First-principles data

With r2SCAN+SOC, we obtain for lead disulfide (I4/mcm, tetragonal) (remark: The undoped crystal's own electrons and holes change the coefficient by 10 μV/K or more up to 10¹⁸ per cm³ at 300 K, up to 10¹⁹ at 600 K and up to 10¹⁹ at 900 K, and the second set's often at heavier doping and lower temperature too. Those values, of which some even have their sign reversed, hang on the gap, and on giving electrons and holes the same relaxation time. r2SCAN usually makes a gap too narrow. HSE06 gives these bands a gap of 0.25 eV) a Seebeck tensor component Saa at room temperature without doping of -76 μV K⁻¹, a Seebeck tensor component Saa at 600 K without doping of -72 μV K⁻¹, a Seebeck tensor component Saa at 900 K without doping of -58 μV K⁻¹, an undoped thermopower at room temperature with ∇T along c of -4 μV K⁻¹, an undoped thermopower at 600 K with ∇T along c of -7 μV K⁻¹ and an undoped thermopower at 900 K with ∇T along c of -21 μV K⁻¹. Calculations on rhombohedral dibismuth triselenide (R-3m, rhombohedral) (-3% [0001] uniaxial strain) with HSE06+D3(BJ) yield a V/N of 26.9 Å³/atom. As measured, unstrained Bi2Se3 (R-3m) has a volume of 28.38 Å³/atom (diffraction). Calculations on InTe (R-3m) (at 600 K) with r2SCAN+rVV10 yield a median heat-carrier speed in the least thermally conductive direction of 0.82 km/s and a median lifetime of the phonons responsible for heat conduction along the hardest heat-flow direction of 30 ps. With HSE06 hybrid DFT, we obtain for Cr2FeMn3O24P6 (P1, triclinic) a calculated direct gap Eg^dir of 2.77 eV. With r2SCAN meta-GGA, we obtain for CaZn5 (P6/mmm) an rms displacement of Ca along c at 298 K of 0.114 angstrom, an rms vibrational amplitude of calcium in a direction perpendicular to c at 298 K of 0.095 angstrom, an rms displacement of Zn along c at 298 K of 0.087 angstrom and an rms vibrational amplitude of zinc in a direction perpendicular to c at 298 K of 0.110 angstrom. With r2SCAN with HSE06's shift, we obtain for amorphous Hf–Al–Zr–O–N (29.7 at.% Hf, 5.6 at.% Al, 1.9 at.% Zr, 45.9 at.% O and 17 at.% N) (remark: a learned potential made the glass) a calculated Tauc gap of 3.587 eV and an optical constant n at 633 nm of 2.276. Calculations on NiCu4Al5 (P3m1) with r2SCAN meta-GGA yield a formation enthalpy of -0.12 eV/atom. Calculations on LuWO4 (P2/c) (at 10 GPa) with AM05 yield a near-Fermi-level density of states (DOS, window half-width ≈ 0.4 eV) of 0.450 states/eV per atom. Calculations on amorphous SiO2/largely crystalline HfO2 with an oxide layer of 75% Lu and 25% Ti with r2SCAN meta-GGA (remark: a learned potential made the glass) yield a shift in threshold voltage of -0.221 V, an additional thickness of 2.440 angstrom and an energy per cation relative to the crystalline oxide of 0.164 eV. Calculations on MgNbCu4 (F-43m) with optPBE-vdW yield a min. optical phonon freq. at Γ (imag. as negative) of 81.51 cm^-1. Calculations on the (100) facet of Ba6Mg23 (Fm-3m, cubic) with RPBE yield an adsorption energy of atomic hydrogen at the GGA-RPBE level of -0.35 eV. With r2SCAN+U, we obtain for α-lithium iron(III) phosphate a formation enthalpy of -2.39 eV/atom. Calculations on CoMnO4 (Pmc21, orthorhombic) (calculated at 600 K) with r2SCAN+U+rVV10 yield a lattice thermal conductivity along the a axis within a single 100 nm grain of 50 W/(m·K), a b-axis lattice thermal conductivity of a single 100 nm grain of 45 W/(m·K) and a lattice thermal conductivity κL of an individual 100 nm crystallite along the c axis of 1.4 W/(m·K). Calculations on Ba2Se3Sr4Te3 (C2/m, monoclinic) with GGA-PBEsol yield a hole eff. mass (directional harmonic avg.) of 0.397 m₀, a Hill shear modulus of 22.88 GPa, a VRH Young's modulus of 57.26 GPa, a maximum zone-centre phonon frequency ω_max of the modelled cell of 144.4 cm^-1, an enthalpy of mixing ΔH_mix from the R-3m end members Ba2SeTe and Sr2SeTe of 11.65 meV atom⁻¹ and a Poisson's ratio (Hill) of 0.251. With r2SCAN+rVV10, we obtain for HfNa8Sb4 (Fd-3m, cubic) a mean force-constant self-term for Na of 27 N/m, a mean force-constant self-term for Hf of 204 N/m and a mean force-constant self-term for Sb of 82 N/m. Calculations on Ag2HgSeSiTe3 (Cm, monoclinic) with HSE06+SOC yield a Seebeck coefficient S of the undoped material at 600 K of -305 μV K⁻¹ and a Seebeck coefficient S of the undoped material at 900 K of -254 μV K⁻¹. Calculations on Cs2CeCo2O6 (R-3m) with r2SCAN+U yield an E_hull of 94 meV atom⁻¹ and a density of 4.89 g/cm³. Calculations on Ag5Sb (C2/m, monoclinic) with r2SCAN meta-GGA yield a density of electronic states at εF of 0.31 per eV per atom. Calculations on the (11-20) facet of BaIr (P63/mmc, hexagonal) (10.9 Å thick) with vdW-DF3-opt2 (remark: doubtful: it includes the strain energy of another functional's geometry) yield a surface energy of 0.77 J/m2. Calculations on A15 Nb3Sb with the Boltzmann equation for a metal (r2SCAN, scaled by Ziman's formula, with PBEsol's spin-orbit correction) yield a Ziman resistivity ρe-ph at T = 77 K of 9.63 μΩ cm. With r2SCAN meta-GGA, we obtain for Bi2O6U (P-3m1, trigonal) (under biaxial strain of +2% in the (0001) plane) a static relative permittivity of 49.0. Calculations on NiSc5 (C2/m, monoclinic) with r2SCAN meta-GGA yield a nickel site moment of 0.07 μB. Calculations on La2MgO6Ru (R-3, rhombohedral) with r2SCAN meta-GGA yield an E_hull of 7 meV atom⁻¹, a cohesive energy of 6.16 eV/atom and a density of 6.77 g/cm³. With GGA-PBEsol, we obtain for Co4Fe3Pd (P-6m2, hexagonal) a V/N of 11.3 Å³/atom.